Calculated properties

Within r²SCAN+rVV10, tetragonal BaFeRhP2 (I-4m2) is found to have a near-Fermi-level density of states (DOS, window half-width ≈ 0.2 eV) of 0.370 states/eV per atom.
Within HSE06 hybrid DFT, tetragonal Fr2NiI5 (I4mm) is found to have a calculated smallest direct gap of 0.55 eV.
Within r²SCAN with HSE06 band edges, a Mg-on-Y antisite (MgY) in spinel Y2MgS4 (Fd-3m) is found to have a number of unpaired electrons per defect of charge +2 of 1, a number of unpaired electrons per defect of charge +1 of 0.00, a number of unpaired electrons per defect of charge 0 of 1 and a number of unpaired electrons per defect of charge -1 of 0.00.
BaMgCdAs2 (P3m1) was studied in r²SCAN+rVV10, where its calculated energy band gap equals 1.04 eV.
Within r2SCAN meta-GGA, the (100) surface of BaIrIn4 (Pmma) (ending in half a plane of In over In and BaIrIn) is found to have an E_vac − E_F of 3.93 eV.
Within r²SCAN+rVV10, InP(110) on top of CdTe(110) is found to have a separation work of 0.495 J/m², a smallest cross-interface atomic separation of 2.49 angstrom and an interface dipole of 0.156 eV.
A neutral Co-on-Ir antisite (CoIr) in rhombohedral Ti4Ir2Co (R-3m) (supercell of 28 atoms) was studied in r2SCAN meta-GGA, where its mean radial displacement of the defect's first coordination shell (positive outward) equals -0.035 angstrom and its maximum change in position of a host atom equals 0.054 angstrom.
A Zr-for-Sm substitution (ZrSm) in cubic Pb2SmAl3O8 (Pn-3m) was studied in r²SCAN with HSE06 band edges (remark: further charges may be stable; The perfect crystal gains by a distortion that a defect or a carrier set off in another calculation, so it is probably unstable at 0 K, and these numbers are for the undistorted form), where its non-4f unpaired-electron count for net charge +1 equals 0.00 and its non-4f unpaired-electron count for net charge 0 equals 1.
Within r2SCAN meta-GGA, orthorhombic yttrium molybdate (Y2Mo3O12) (Pba2) (temperature: 300 K) is found to have a median v_g of heat-carrying phonons of 2.5 km/s.
Within r2SCAN meta-GGA, tetragonal Sc3RhGa12 (P4/mmm) is found to have a zz component of the Rh electric-field-gradient tensor in its principal axis system of 1.52 ×10²¹ V/m² and an asymmetry parameter η of the Rh EFG tensor of 0.00.
Rb2Cu2VTe4 (C222) was studied in r²SCAN+rVV10, where its vanadium site moment equals 1.43 μB and its tellurium site moment equals -0.06 μB.
Al0.55B0.37Zr0.08O1.54 glass was studied in r2SCAN meta-GGA (remark: a learned potential made the glass), where its ε(0) equals 7.863.
Within r2SCAN meta-GGA, hexagonal AuAlS2 (P6_3/mmc) (remark: without LO-TO splitting) is found to have a highest optical phonon frequency at Γ of 504 cm⁻¹.
Within r2SCAN meta-GGA, monoclinic Hf4Ti2C3P3 (C2/c) is found to have a formation energy of -1.18 eV/atom.
Within r2SCAN meta-GGA, Ni2In3 (P-3m1) (+1.5% uniaxial strain along [11-20], other dimensions held) is found to have a mean NN distance of 2.632 angstrom, a shortest Ni–neighbor distance in the first coordination shell of 2.629 angstrom and a longest Ni bond length in the first coordination shell of 2.972 angstrom.
Within r²SCAN+rVV10, amorphous Al60Si23Ta17 oxide (remark: a learned potential made the glass; this method failed its lab check; its conductivities tend to be low) is found to have a k_AF (T = 100 K) of 0.400 W/(m·K), a k_AF (T = 150 K) of 0.595 W/(m·K), a k_AF (T = 200 K) of 0.740 W/(m·K), a k_AF (T = 250 K) of 0.848 W/(m·K), a k_AF (T = 400 K) of 1.03 W/(m·K) and a k_AF (T = 500 K) of 1.10 W/(m·K).
Within CHGNet 0.3.0 (machine-learned potential), bcc tantalum is found to have a volume of 18.4 Å^3/atom. Measurements on it find a volume of 18.06 Å³/atom (diffraction).
monoclinic WTiZr2S8 (C2/m) was studied in DFT (PBEsol), where its bulk elastic modulus equals 48 GPa.
monoclinic In4Ge4Te3S (Pm) was studied in PET-OMat-S+D3(BJ) (machine-learned potential) (remark: without LO-TO splitting), where its highest optical phonon frequency at Γ equals 262 cm⁻¹.
Within r2SCAN meta-GGA, tetragonal Pd9Sb2Te (P4/mmm) is found to have a Te 5s orbital occupancy per atom of 1.8, a mean energy of the filled tellurium 5s states measured from the Fermi level of -12.20 eV, a Te 5p orbital occupancy per atom of 4.0 and a mean energy of the filled tellurium 5p states measured from the Fermi level of -4.73 eV.
Within HSE06 hybrid DFT, a random alloy of CuIn0.1Al0.9Te2 (I-42d) is found to have a calculated energy gap including spin-orbit interaction of 1.87 eV and a calculated E_g bowing factor of 1.34 eV.
Within PET-OMAD-S (machine-learned potential), Zn3CdSSe2Te (Pm) is found to have a volume of 24.3 Å^3/atom.
hexagonal SrNi2Rh3 (P6/mmm) was studied in r2SCAN meta-GGA, where its formation energy equals -0.08 eV/atom.
rhombohedral Ba2Mg6ZnIn (R-3m) was studied in r2SCAN meta-GGA, where its In 5p orbital occupancy per atom equals 4.0 and its mean energy of the filled indium 5p states measured from the Fermi level equals -1.85 eV.